Compound, Space group, System, Method, Remark, Result, measured
h-BN, No. 194, magnesium–boron defect pair (Mg(B)–B(N)), PBE0, B_N(+1) may not be converged, "complex binding energy (B(N)⁺ + Mg(B)⁺ → (B(N)-Mg(B))²⁺, positive if bound) 6.51 eV", -
Rh2AuGa2, No. 127, -, DFT-r2SCAN, -, imaginary part of the dielectric constant due to interband transitions at 3 eV 9.0; imaginary part of the dielectric constant due to interband transitions at 5 eV 7.2, -
Sr3Ge2B6O16, No. 2, "substitutional antimony impurity at the germanium site, in the growth that favours it most", r2SCAN with HSE06 band edges, -, formation energy in the -1 charge state with the Fermi level at the valence band maximum 5.43 eV, -
NiO, No. 87, -, r2SCAN+U, -, cell volume per atom 13.4 Å³/atom, NiO (Fm-3m): volume 9.12 Å³/atom (diffraction)
amorphous B31Si26Al24Ti19 oxide, -, -, r2SCAN+rVV10, a learned potential made the glass, material density 2.564 g/cc; Young's modulus (Y) 65.513 GPa; mean cationic coordination number ⟨CN⟩ 3.936; bond length (mean) 1.658 Å; per-atom formation energy -2.922 eV atom⁻¹, -
CdAlAsSe, No. 160, substitutional indium impurity at the cadmium site, "the study of a defect (r2SCAN+rVV10, against HSE06's band edges)", -, mid-gap defect formation energy in the most favourable chemical-potential limit 0.07 eV, -
In7GeIrO8, F-43m, "Cl on O's site, site 16e at 0.88 0.88 0.88", DFT-HSE06, -, (+/0) level relative to the valence band maximum 1.38 eV; donor ionization energy (+/0) 0.00 eV, -
AlN, -, vacancy–silicon defect pair (V(N)–Si(Al)), DFT-HSE06, Si_Al–v_N(+4) may not be converged, metastable (4+/3+) level relative to the valence band maximum 0.59 eV; metastable (4+/3+) level's depth below the conduction band minimum 5.01 eV, -
wurtzite GaN, P63mc, Be on Ga's site next to F on N's site, DFT-r2SCAN, -, (+/-) level relative to the valence band maximum 2.47 eV, -
"β-Al0.5In0.25Ga1.25O3/β-AlIn0.25Ga0.75O3 heterojunction, (010) orientation, at the in-plane lattice constant of β-Al0.5In0.25Ga1.25O3", -, -, a dielectric-dependent hybrid + SOC, this method failed a lab check: barrier for holes, Ev(first layer) - Ev(second layer) 0.167 eV, -
"α-W (110)/tetragonal ZnF2 (100) interface, lattice match 2", -, -, r2SCAN+rVV10, this method failed a lab check: work of separation, ideal work of separation (W_sep) 1.86 J m⁻², -
CsTiVF6, No. 74, -, r2SCAN+U, -, absolute value of eQV_zz/h at the titanium nucleus 39.3 MHz; highest nuclear quadrupole resonance frequency of titanium 7.53 MHz; EFG tensor eigenvalue Vzz for V -2.27 ×10²¹ V/m²; V-site field-gradient asymmetry parameter 0.42; absolute value of eQV_zz/h at the vanadium nucleus 2.86 MHz; highest nuclear quadrupole resonance frequency of vanadium 0.601 MHz, -